First-principles data

tetragonal Al₂Ga₄N₃As₃ in No. 115 | PET-OMat-S (machine-learned potential) | B0 95 GPa
trigonal RuNiAcO₆ in No. 149 | r²SCAN+U | B0 149 GPa
A7 elemental antimony | r²SCAN+rVV10 | B0 40 GPa; vs experiment: bulk modulus = 38.2 GPa (rhombohedral)
triclinic Sn₄TiO₁₀ in No. 2 | r2SCAN meta-GGA | B0 212 GPa
tetragonal CoCeGe₃ in No. 107 | r2SCAN meta-GGA | B0 102 GPa
tetragonal CSe₂ (carbon diselenide) in No. 136 | optB86b-vdW | B0 6 GPa
Na8TiAs4 in Fd-3m | r2SCAN meta-GGA | B0 27 GPa
tetragonal GaAgGeSe₄ in No. 82 | DFT (PBEsol) | B0 36 GPa
orthorhombic CoSi (cobalt monosilicide) in No. 62 | r2SCAN meta-GGA | B0 194 GPa; vs experiment: CoSi (P213): bulk modulus = 207 GPa
triclinic ZrMg₄N₄ in No. 2 | r2SCAN meta-GGA | B0 113 GPa
KPt4CdB2 in I-42m | r2SCAN meta-GGA | B0 103 GPa
trigonal ordered Ga₂.₅Al₀.₅NP₂ in No. 156 | PET-MAD-S 1.6 (machine-learned potential) | B0 101 GPa
tetragonal Cu₄PdCa₅ in No. 123 | DFT (PBEsol) | B0 45 GPa
hexagonal Sn₂Zn₃Rh₂ in No. 194 | r2SCAN meta-GGA | B0 125 GPa
monoclinic PbCd₅Se₆ in No. 12 | r2SCAN meta-GGA | B0 65 GPa
Sc2GaGeO2 in P4/mmm | DFT (PBEsol) | B0 96 GPa
tetragonal Rh₂NiCo in No. 119 | r2SCAN meta-GGA | B0 227 GPa
rhombohedral Ga₂Au₄CuSr in No. 166 | r2SCAN meta-GGA | B0 80 GPa
trigonal Y₂CaTe₃ in No. 164 | r²SCAN+rVV10 | B0 57 GPa
Cu3TaTe3Se in R3m | r²SCAN+rVV10 | B0 39 GPa
orthorhombic VOCl (vanadium oxymonochloride) in No. 59 | r2SCAN meta-GGA | B0 31 GPa
cubic Zr₃Mg₃N in No. 227 | r2SCAN meta-GGA | B0 96 GPa
orthorhombic Y2W3O12 in Pbcn | r2SCAN meta-GGA | B0 34 GPa
orthorhombic Al₄Cu₂Ir in No. 65 | DFT (PBEsol) | B0 147 GPa
orthorhombic ordered Hf₀.₅Ti₀.₅Nb₂ in No. 38, 1/1 SL | PET-OMat-S (machine-learned potential) | B0 130 GPa
monoclinic LuCa₂SbO₆ in No. 12 | MACE-MPA-0 (machine-learned potential) | B0 136 GPa
Gd2Fe17N3 in R-3m | r2SCAN meta-GGA | B0 154 GPa
orthorhombic Cu₂Mn in No. 71 | PET-OMat-S (machine-learned potential) (remark: doubtful: it relaxed to a cell whose proportions differ from the given one's by over 8%) | B0 126 GPa
tetragonal ordered Hf₂.₅Ti₀.₅Sn in No. 139 | PET-OMat-S (machine-learned potential) | B0 105 GPa
orthorhombic ordered Zr₂CuAuAl₀.₅Ga₁.₅ in No. 35 | r2SCAN meta-GGA | B0 124 GPa
monoclinic In₄K₁₄O₁₃ in No. 14 | r²SCAN+rVV10 | B0 42 GPa
cubic Al₂Ca₃Si₃O₁₂ in No. 230 | r²SCAN+rVV10 | B0 175 GPa; vs experiment: bulk modulus = 166.6 GPa (grossular garnet, 300 K, isothermal, from adiabatic modulus)